We ran DFT-r2SCAN on AuPd5Ca6 [Immm, orthorhombic] and found that its absorption cross section per particle volume (C_abs/V) for a small sphere immersed in water, 400 to 700 nm is 38 μm²/μm³ and its absorption cross section per particle volume (C_abs/V) for a small sphere immersed in water, 700 to 1350 nm is 3.3 μm²/μm³.
We ran r²SCAN+D3(BJ) on C7H3IN4 [P21] (at 3 GPa) and found that its a-axis lattice constant is 4.048 Å, its b lattice parameter is 6.581 Å, its unit cell dimension c is 12.96 Å, its crystal density is 2.645 g/cm³, its avg. NN distance rNN is 1.259 Å and its shortest H–neighbor distance in the first coordination shell is 1.077 Å. As measured, C7H3IN4 (P21) has a = 4.325, b = 6.907, c = 13.398 Å (100 K, X-ray diffraction, on the paper's own axes).